Calculations on Ga1 In1 Y2 (P4/mmm, tetragonal) with DFT-r2SCAN yield a unscreened plasma energy of free electrons of 3.88 eV, a least unscreened plasma energy over polarisations of 3.27 eV, a lowest plasmon of 12.84 eV, a sunlight absorbed by an opaque piece of 41 %, a daylight through a 10 nm film of 21 % and a width of hyperbolic range of 0.00 eV.

With r²SCAN+rVV10, we obtain for MAX-phase Ti₂AlN(0001)/trigonal Si₃N₄(10-10) a shortest distance across of 2.04 Å and an interface dipole of -0.836 eV.

With PBEsol-1/2, we obtain for chalcopyrite LiInTe₂ an excess of the least direct gap over the band gap in PBEsol-1/2 of 0.00 eV.

With r²SCAN+rVV10 with HSE06 band edges, we obtain for I4/mmm CaO2(001) on Fd-3m Si(110), fit 2 a valence offset (film less substrate) of -0.554 eV and a conduction offset (film less substrate) of 3.44 eV.

With DFT-r2SCAN, we obtain for Ga3 Mn1 Y3 (C2/m, monoclinic) an electrons per atom (filled shells, Ga 4p) of 2.6 and a band centre from the Fermi level (filled shells, Ga 4p) of -1.81 eV.

With DD-RSH-CAM, we obtain for N on Te's site in CaLaAgTe3 (P21/m) (site 2e at 0.58 0.25 0.34) a transition level above valence band (+1/-1) of 0.33 eV and a transition level below conduction band (+1/-1) of 1.05 eV.

With r²SCAN+rVV10, we obtain for tetragonal CaMoO₄(001)/cubic C(100) a work of separation of 1.43 J/m², a shortest distance across of 1.42 Å and an interface dipole of -1.55 eV.

With DFT-r2SCAN, we obtain for triclinic KGdMo₂O₈ an elastic constant (C11) of 104 GPa, an elastic constant (C12) of 34.0 GPa, an elastic constant (C13) of 30.4 GPa, an elastic constant (C22) of 96.9 GPa, an elastic constant (C23) of 34.3 GPa and an elastic constant (C33) of 75.6 GPa.

With DFT-r2SCAN, we obtain for Ga2 Pt1 Sc8 (C2/m, monoclinic) an interband ε2 (0.5 eV) of 56, an interband ε2 (0.75 eV) of 42, an interband ε2 (1 eV) of 37, an interband ε2 (1.25 eV) of 30, an interband ε2 (1.5 eV) of 27 and an interband ε2 (2 eV) of 16.

Calculations on Co2 Fe3 (P4/mmm, tetragonal) with DFT-r2SCAN yield an electrons per atom (filled shells, Fe 3d) of 6.7, a band centre from the Fermi level (filled shells, Fe 3d) of -3.11 eV, an electrons per atom (filled shells, Co 3d) of 7.8 and a band centre from the Fermi level (filled shells, Co 3d) of -2.87 eV.

Experiment gives Al3 Ga1 N4 (alloy, P63mc) a band gap of 5.2 eV (film, doped, 295 K, photoluminescence). With GW (G0W0@LDA), we obtain for Al3 Ga1 N4 (P3m1, trigonal) a calculated smallest direct gap of 4.883 eV.

Calculations on Na2ZnSiO4 (Pc) with DFT-r2SCAN yield an electronic permittivity by r2SCAN of 2.64.

With TM, we obtain for LaAuO2 (R-3m) (at 4 GPa) a volume of 18.6 Å³/atom.

Calculations on Se substituting for O (site 3 of 4) in Ba2VO4 (P21/c) (1 in 16) with DFT-r2SCAN yield a substitution energy of 3.00 eV.

With DFT-r2SCAN, we obtain for Co1 Nb1 Ru2 (Amm2, orthorhombic) a states at the Fermi level of 1.12 per eV per atom.

With DFT-r2SCAN, we obtain for Cu8 Ir1 (I4/mmm, tetragonal) a mean Bader charge (Ir) of -0.66 e and a mean Bader charge (Cu) of 0.08 e.

With r²SCAN+SOC, we obtain for p-type conduction in Ba2 Ca1 In2 O6 (I4/mmm, tetragonal) a Seebeck coefficient at 300 K (doping 1e+18 per cm³) of 541 μV/K, a Seebeck coefficient at 300 K (doping 1e+19 per cm³) of 344 μV/K, a Seebeck coefficient at 300 K (doping 1e+20 per cm³) of 155 μV/K and a Seebeck coefficient at 300 K (doping 1e+21 per cm³) of 47 μV/K.

With r²SCAN+rVV10, we obtain for La3CoBi (Pm) a mean Bader charge (La) of 1.02 e, a mean Bader charge (Co) of -1.36 e and a mean Bader charge (Bi) of -1.71 e.

With r²SCAN+SOC, we obtain for a neutral fluorine self-interstitial (Fᵢ) in Ag1 F6 Hg1 (P-1, triclinic) (32-atom supercell, elemental reference states) (remark: doubtful: it includes the strain energy of another functional's geometry) a formation energy of 0.43 eV.

With r²SCAN+rVV10, we obtain for Se5 Y2 Zr1 (Cmcm, orthorhombic) a mean Bader basin volume (Y) of 15.3 Å³, a mean Bader basin volume (Zr) of 14.1 Å³ and a mean Bader basin volume (Se) of 38.1 Å³.

With GLLB-SC, we obtain for HfSnSSe3 (P3m1) a calculated band gap of 0.90 eV.

With r²SCAN+rVV10, we obtain for Ag1 Au3 Ni2 Pt4 (C2/m, monoclinic) (remark: the magnetic order is undecided) a largest atomic moment of 1.10 μB, a magnetisation of 0.00 T, a size of the spin polarisation at Fermi level of 0.00 % and a lead of parallel spins over the best other order of -2 meV per magnetic atom.

With DFT-r2SCAN, we obtain for B2 In1 Sc2 (Cmmm, orthorhombic) a wavelength (dip in reflectance) of 520 nm and a reflectance (dip in reflectance) of 40 %.

Calculations on Cu2 Ga3 Hf2(041) (Cmcm, orthorhombic) with DFT-r2SCAN yield a surface energy of 1.78 J/m2.

With r²SCAN+U, we obtain for Zn2NiFe3O8 (C2/m) a formation energy of -1.57 eV/atom.

Calculations on Cu2 In2 S5 Zn1 (Cm, monoclinic) with DFT-r2SCAN yield an electron Frohlich coupling of 0.225, an electron polaron binding of 7.9 meV, an electron polaron mass of 0.11 m_e, a hole Frohlich coupling of 0.716, a hole polaron binding of 25 meV and a hole polaron mass of 0.93 m_e.

Calculations on Al6 Co1 Pt1 Ru4 (P4/mmm, tetragonal) (-1% (001) biaxial strain) with DFT-r2SCAN yield a volume of 13.0 Å³/atom.

With DFT (LDA), we obtain for Hf3 Mo4 N7 (C2/m, monoclinic) a density of states within about 0.4 eV of the Fermi level of 0.437 states/eV per atom.

With DFT-r2SCAN, we obtain for Ag5 La2 Zn5 (Pmmm, orthorhombic) a colour CIELAB (L*) of 84, a colour CIELAB (a*) of 0.00, a colour CIELAB (b*) of 7 and a colour CIELAB (C*) of 7.

Calculations on Cs1 Mn2 P2 (I4/mmm, tetragonal) with DFT-r2SCAN yield a percent change of axes for 1 percent of volume (a) of 0.26 and a percent change of axes for 1 percent of volume (c) of 0.48.

Calculations on Ga5 Mo1 (P6₃22, hexagonal) with DFT-r2SCAN yield a states at the Fermi level per eV per atom of its element (Mo 4d) of 0.42, a states at the Fermi level per eV per atom of its element (Ga 4s) of 0.018 and a states at the Fermi level per eV per atom of its element (Ga 4p) of 0.058.

With r²SCAN+rVV10, we obtain for a randomly mixed alloy of In₀.₇₅Mo₀.₂₅P (F-43m, cubic) a mean sizes of spin moments in atomic spheres (Mo) of 1.17 μB.